Computed values

At the r²SCAN level, AlNaF₄ in P2₁/c, #14 shows an Al 3p electron count per atom (filled states) of 0.5, an occupied Al 3p band centre relative to the VBM of -3.46 eV, a F 2p electron count per atom (filled states) of 5.7 and an occupied F 2p band centre relative to the VBM of -1.82 eV.

At the r²SCAN level, VRhCa₂O₆ in P2₁/c, #14 shows an elastic modulus c46 of -7.2 GPa.

At the r²SCAN+rVV10 with HSE06 band edges level, a BaZnOS (011)/rhombohedral InSe (0001) stack shows a valence band step from InSe to BaZnOS of 0.62 eV and a conduction band step from InSe to BaZnOS of 2.87 eV.

According to r²SCAN+rVV10, Cs₄SBrF in P2₁/m, #11 has a closest Cs–F contact distance of 2.68 Å, a closest Cs–S contact distance of 3.34 Å and a closest Cs–Br contact distance of 3.63 Å.

At the PBEsol level, Ir₆Ge₂Si in P6̄, #174 shows a computed VBM–CBM gap of 0.00 eV.

According to r²SCAN+rVV10, Sr₃B₂Se₆ in C2/c, #15 (at 600 K) has a median free path ℓ of the phonons that carry heat of 8.0 nm, a median phonon group velocity (heat-carrying modes) of 2.1 km/s and a median τph (heat carriers) of 3.6 ps.

According to r²SCAN, ScTaAl2 in P4/mmm has a total magnetic moment per atom of 0.00 μB per atom.

At the PBEsol level, the AgF₂ (100) surface in I4/mcm, #140 (8.3 Å film) shows a surface electron affinity of 7.18 eV.

As measured, HgYCsSe3 (Cmcm) has a volume of 30.65 Å³/atom (153 K, diffraction). According to HSE06, HgYCsSe₃ in Cmcm, #63 has an atomic volume of 32.2 Å^3/atom.

According to r²SCAN, Co₆TbGe₆ in P6/mmm, #191 has an electric field gradient Vzz at Co of -1.94 ×10²¹ V/m², an electric field gradient asymmetry η at the cobalt nucleus of 0.27, a Co NQCC (absolute value) of 19.7 MHz and a Co NQR frequency ν_NQR (highest line) of 4.19 MHz.

At the r²SCAN+rVV10 level, AuIn2Te in Pmn21 shows a hyperbolic window width of 0.00 eV and an interband ε2 averaged over 800–2500 nm of 36.

At the HSE06 + SOC level, the Ga0.375Al0.625N/Al0.75In0.25N heterojunction on Ga0.375Al0.625N(0001) (remark: this method failed a lab check: barrier for holes) shows a valence band step from Al0.75In0.25N to Ga0.375Al0.625N of -0.323 eV.

At the r²SCAN with HSE06 band edges level, nitrogen on the oxygen site in Bi₂Sr₂O₇ in Imma, #74 (site 4e at 0 0.25 0.85, in equilibrium with the phases into which the crystal would decompose) (remark: further charges may be stable) shows a defect formation energy ΔHD,q (q = +2, EF = EV) of 1.24 eV.

In the lab, RhAsS (phase not stated) shows a band gap of 1.2 eV. At the r²SCAN level, RhAsS in Pca21 shows a computed VBM–CBM gap of 1.36 eV.

At the r²SCAN level, La3NiC4 in C2/m shows a bulk modulus B0 of 91 GPa.

At the r²SCAN level, Zn₆Ti in R3̄m, #166 shows a bulk modulus B0 of 94 GPa.

According to PBEsol+SOC, SnNd₂LaO in P4/mmm, #123 has a DOS within ~0.2 eV of EF of 2.417 states/eV per atom, a max. atomic spin moment ms of 3.227 μB and a magnitude of the largest atomic orbital magnetic moment of 1.956 μB.

At the HSE06 level, the Nb₈Cu₂O₂₁ (010) surface in C2/m, #12 (top layer half a plane of Cu, then 6 O, from the bulk band edges) shows a surface ionization potential of 6.77 eV.

According to r²SCAN, HgSc₃N in Pm3̄m, #221 has a formation energy per atom of -1.24 eV/atom.

At the r²SCAN level, GaIr₃As₂ in Pnma, #62 shows a shear modulus μ of 68 GPa and a tensile modulus of 181 GPa.

According to r²SCAN, YSc2Ag in P4mm has an absorption cross section per particle volume (C_abs/V) for a small sphere immersed in water, 400 to 700 nm of 25 μm²/μm³ and an absorption cross section per particle volume (C_abs/V) for a small sphere immersed in water, 700 to 1350 nm of 6.6 μm²/μm³.

At the r²SCAN level, YNi2Rh3 in P6/mmm shows a formation energy per atom of -0.36 eV/atom.

According to HSE06, TcHgO₄Cl in C2/m, #12 has a computed lowest direct bandgap of 3.86 eV, a computed SOC-corrected band gap of 3.66 eV and a computed minimum direct band gap with spin-orbit coupling of 3.82 eV.

At the r²SCAN with HSE06 band edges level, magnesium on the yttrium site in Y₂BaO₄ in Pnma, #62 (site 4c at 0.07 0.25 0.39, in the growth that favours it most) (remark: further charges may be stable) shows an E_form (EF at midgap) of 0.67 eV.